Simulation summary

crystal	space group	system	functional	result	experiment
W2ReSi2	#127	-	PET-OMat, quasi-harmonic to first order (on a structure that the potential relaxed and DFT didn't)	direction-averaged linear CTE at 300 K (MLIP) 4.5 10⁻⁶/K; linear thermal expansivity α averaged over 300–1000 K with a machine-learned force field 4.9 10⁻⁶/K; MLIP-predicted mode-averaged Gruneisen parameter at T = 300 K 1.23; lattice thermal expansion coefficient (1/a)(da/dT) at 300 K with an ML potential 6.0 10⁻⁶/K; αb (300 K, MLIP) 6.0 10⁻⁶/K; MLIP-predicted c-axis CTE at 300 K 1.4 10⁻⁶/K	-
KMn4AsS3	#38	transition: Néel	PBE+U linear response, Monte Carlo	Néel point calculated by the linear-response method 428 K	-
BaAu2SnS4	I222	-	HSEsol	enthalpy of formation -0.84 eV atom⁻¹	-
CoNi3Ge3Sb	#6	no spin	r2SCAN meta-GGA	ρ_calc 8.42 g/cm^3; cohesive energy 4.28 eV atom⁻¹; D(EF) 0.429 per eV per atom	-
KPt4Ga4	#97	-	r2SCAN meta-GGA	ρ_calc 10.21 g/cm^3; energy relative to the most stable decomposition products 84 meV atom⁻¹; cohesive energy 4.45 eV atom⁻¹; D(EF) 0.41 per eV per atom	-
LiScZn2Ge2	#164	-	r2SCAN meta-GGA	ρ_calc 5.54 g/cm^3; cohesive energy 3.16 eV atom⁻¹; D(EF) 0.174 per eV per atom	-
Ga-doped Si with a doping level of 10^20.42 cm⁻³ and a growth temperature of 1200 °C	-	-	VASP (PBEsol)	log₁₀ of the hole density in cm⁻³ 20.42; acceptor transition level relative to the VBM 0.0362 eV; dopant supersaturation 0.0325 eV	-
CsXeF2(BF4)	#156	-	a learned potential, harmonic, on a structure that the potential relaxed and DFT didn't	MLIP-predicted lowest ω_opt(Γ) (< 0 if imaginary) -17 cm⁻¹; ω_max(Γ) (MLIP, no LO-TO splitting) 1142 cm⁻¹; minimum phonon frequency over cell-doubling q-points with a machine-learned interatomic potential (negative values denote imaginary frequencies) -18 cm⁻¹; MLIP minimum phonon frequency ω_min (negative if imaginary, otherwise 0) -18 cm⁻¹; highest phonon frequency from a machine-learned interatomic potential 1166 cm⁻¹	-
K4ZnAsP	#160	-	r2SCAN meta-GGA	calculated band-gap energy 1.27 eV	-
T2-MgAl2C2	-	-0.8% biaxial strain in the (11-20) plane	PET-OMat-S (machine-learned potential)	strain energy 1.479 meV atom⁻¹; average in-plane stress (σxx + σyy)/2 (tensile > 0) -2.487 GPa	-
KCu3Se2	#164	-	r2SCAN meta-GGA	ρ_calc 4.22 g/cm^3; cohesive energy 3.44 eV atom⁻¹	-
D022 TiAl3	-	-	DFT (PBEsol)	intrinsic resistivity at 300 K 9.9 micro-ohm cm	TiAl3 (I4/mmm): resistivity 20 μΩ cm (film, approximate value)
fcc Ti	-	at 8 GPa	DFT-LDA	electronic DOS in a window of about ±0.2 eV centered on the Fermi energy 1.538 states/eV per atom; Fermi velocity averaged over the Fermi surface 3.890 10⁵ m/s; Drude plasma energy ħω_p averaged over directions 6.555 eV; ρ × λ (directional average) 4.828 10⁻¹⁶ Ω m²	Ti (P63/mmc) at ambient pressure: plasma energy 2.52 eV (Drude fit by eye to infrared optical constants)
Lu5Pb3	#193	-	r2SCAN meta-GGA	enthalpy of formation -0.58 eV atom⁻¹	-
W	#229	+1% biaxial strain in the (111) plane	DFT (PBE)	electronic DOS in a window of about ±0.2 eV centered on the Fermi energy 0.450 states/eV per atom; Fermi velocity averaged over the Fermi surface 8.065 10⁵ m/s; Drude plasma energy ħω_p averaged over directions 7.630 eV; ħω_p,ab 7.588 eV; intraband plasma frequency ωp (E ∥ c) 7.713 eV; ρ × λ (directional average) 8.315 10⁻¹⁶ Ω m²	W (Im-3m): product of resistivity and mean free path 10.1 10⁻¹⁶ Ω m² (film, by Fuchs' model, Fuchs-Sondheimer fit of resistivity against thickness); unstrained W (Im-3m): plasma energy 6.2 eV (295 K, Drude fit), plasma energy 6.41 eV (Drude fit by eye to infrared optical constants)
Sr2HfPbO6	#87	-	HSE06@PBE	calculated Eg (direct) 4.385 eV	-